r2SCAN predicts that TiVAu (#129) has a total magnetic moment per atom of 0.00 Bohr magnetons per atom.

r2SCAN predicts that Sc₂InAlN₄ (#166) (+0.75% biaxial strain in the (0001) plane) (remark: without LO-TO splitting) has a highest-frequency Γ mode without LO–TO splitting of 683 cm^-1.

r2SCAN gives MgPd₃Ga₂ (#123) a bulk elastic modulus of 129 GPa.

HSE06 predicts that the (001) surface of Cd₂TeSe (#115) (top layer a half-occupied layer of Cd, then Te, from the bulk band edges) has a surface electron affinity χ of 4.23 eV.

r2SCAN gives Cu₂InAlSeS₃ (#1) a mass per unit volume of 4.50 g/cm³, an energy relative to competing phases of 26 meV/atom and a cohesive energy of 3.90 eV/atom.

HSE06 gives F incorporated on the Se sublattice in CdZn₄Se₅ (#119) (site 2c at 0 0.5 0.25) (remark: further charges may be stable) a (−/+) transition level above the valence band of 2.07 eV and a (−/+) transition level below the conduction band of 0.04 eV.

HSE06 predicts that AcFeSbO₆ (#163) has a theoretical VBM–CBM gap of 1.46 eV.

r2SCAN gives Pa₂ScB₆C₃ (#191) a main component V_zz of the EFG tensor at Sc of 0.62 ×10²¹ V/m², an EFG asymmetry parameter η at the Sc site of 0.00, an absolute value of eQV_zz/h at the scandium nucleus of 3.28 MHz, a max. NQR freq. (Sc) of 0.704 MHz, a main component V_zz of the EFG tensor at B of 1.01 ×10²¹ V/m² and an EFG asymmetry parameter η at the B site of 0.52.

r²SCAN + spin-orbit coupling predicts that n-type conduction in CaCl₂·2H₂O (#60) has a Seebeck coefficient α for a doping density of 1e+18/cm³ at 900 K of -541 μV/K, a Seebeck coefficient α for a doping density of 1e+19/cm³ at 900 K of -345 μV/K and a Seebeck coefficient α for a doping density of 1e+20/cm³ at 900 K of -162 μV/K.

r²SCAN+rVV10 gives the (0001) surface of Li₃Ir₂In₃ (#160) a specific surface energy of 1.10 J/m².

HSE06 predicts that CuCrTiS₄ (#10) has a theoretical VBM–CBM gap of 0.46 eV.

PBEsol predicts that ScIrCu (#63) has a lowest zone-center optical phonon frequency (negative if imaginary) of 88.52 cm^-1.

r²SCAN+U gives Mg₃₀ZnFeO₃₂ (#123) (at 600 K) a lattice thermal conductivity of 13 W m-1 K-1, a monoisotopic lattice thermal conductivity of 13 W m-1 K-1, a lattice thermal conductivity κ_L for 100 nm grains of 7.9 W m-1 K-1, a lattice thermal diffusivity α_L of 3.2 mm²/s, a C_V of 4.10 MJ/(m³ K) and an anharmonic linewidth/frequency (heat-capacity-weighted, %) of 2.4.

PBEsol+DMFT predicts that Co₂AlSi (#71) has a maximum PM-phase persistent d-shell moment of 0.303 μB, a largest equal-time local magnetic moment of any d shell of 1.321 μB and a quasiparticle mass enhancement 1/Z of 1.603.

r2SCAN predicts that In2Ga3P4As (R3m) has a lowest zone-center optical phonon frequency (negative if imaginary) of 40.68 cm^-1.

r²SCAN+rVV10 gives Ho2Te5O13 (P-1) a conduction-band effective mass at 13° from [01−1] of 0.86 m₀, a conduction-band effective mass at 19° from [110] of 1.4 m₀ and a conduction-band effective mass at 22° from [1−1−1] of 2.0 m₀.

r²SCANh predicts that CaCuTeF (#129) has a theoretical VBM–CBM gap of 2.80 eV.

r2SCAN gives B20 cobalt monogermanide (#198) an absolute value of eQV_zz/h at the germanium nucleus of 37.5 MHz and a max. NQR freq. (Ge) of 6.25 MHz.

PBEsol gives A7 antimony an average volume per atom of 30.0 A^3/atom. In experiments on it, the volume is 30.14 Å³/atom (diffraction).

HSE06 + spin-orbit coupling predicts that n-type conduction in Sr₄GaTaO₈ (#65) has a peak thermoelectric power factor per relaxation time at 300 K for a thermopower magnitude of 100 μV/K or more of 6.1 ×10¹⁰ W/(m K² s).

r²SCAN+rVV10 with HSE06 band edges gives P42/mnm MgF2(101) on P63/mmc MoSe2(0001) a valence band lineup (MgF₂ measured from MoSe₂) of -5.22 eV and a conduction band lineup (MgF₂ measured from MoSe₂) of 3.01 eV.

PBEsol gives UFe2Ge2 (I4/mmm) (+2% uniaxial strain along [001]) a mean transverse strain ε_trans of -0.578 %.

r2SCAN predicts that Li₂SrTiO₄ (#152) has a titanium 3d occupation number per atom of 2.1, an occupied Ti 3d band center relative to the valence band maximum of -1.81 eV, an oxygen 2p occupation number per atom of 5.1 and an occupied O 2p band center relative to the valence band maximum of -1.15 eV.

r2SCAN predicts that HfTi₄C₅ (#166) (+3% uniaxial strain along [11-20]) has a c of 37.79 Å, a mass per unit volume of 6.590 g/cm³, an avg. NN distance r_NN of 2.179 Å, a min. Ti–1NN distance of 2.170 Å, a longest Ti–neighbour distance in the first coordination sphere of 2.216 Å and a mean transverse strain ε_trans of -0.585 %.

r²SCAN+rVV10 gives K₂SnSbH (#11) an average electron effective mass of 0.20 m₀.

r2SCAN gives Nb2FePdSn2 (I-42d) (remark: signs depend on the cell's orientation) a r63 of 2.99 pm/V and a r41 of 2.47 pm/V.

r2SCAN predicts that C on N's site next to a vacancy of Al in wurtzite AlN (P63mc) (remark: C_N–v_Al(+5) can rearrange into a lower defect; C_N–v_Al(+5) may not be converged; C_N–v_Al(+4) can rearrange into a lower defect; C_N–v_Al(+4) may not be converged; C_N–v_Al can rearrange into a lower defect) has a (4+/5+) transition level above the valence band of -0.45 eV.

r2SCAN gives LaScNi₄Ga₂ (#187) a mean Bader effective charge Q_B of La of 1.37 e, a mean Bader effective charge Q_B of Sc of 1.58 e, a mean Bader effective charge Q_B of Ni of -0.70 e and a mean Bader effective charge Q_B of Ga of -0.08 e.

r2SCAN predicts that HfTi₃Zn₂ (#99) has an unscreened plasma energy of the conduction electrons of 3.71 eV, a lowest bare plasma energy over all polarisations of 2.96 eV, an energy of the lowest-lying plasmon of 15.30 eV, a solar absorptance of an opaque sample of 45 %, a VLT (10 nm film) of 17 % and a width of the photon-energy range with hyperbolic dispersion of 0.00 eV.

r2SCAN predicts that GdOCl (gadolinium oxychloride) (#129) (at 300 K) has a 50% quantile of the κ_L-weighted phonon frequency distribution for a 100 nm grain size of 101 cm^-1 and a 90% quantile of the κ_L-weighted phonon frequency distribution for a 100 nm grain size of 415 cm^-1.

r²SCAN+U predicts that MgFeTi₄O₁₀ (#38) has a T_MFA of 51 K and a Weiss constant θ of -42 K.

r2SCAN gives Pd₅CdSe (#123) an E_form of -0.32 eV/atom.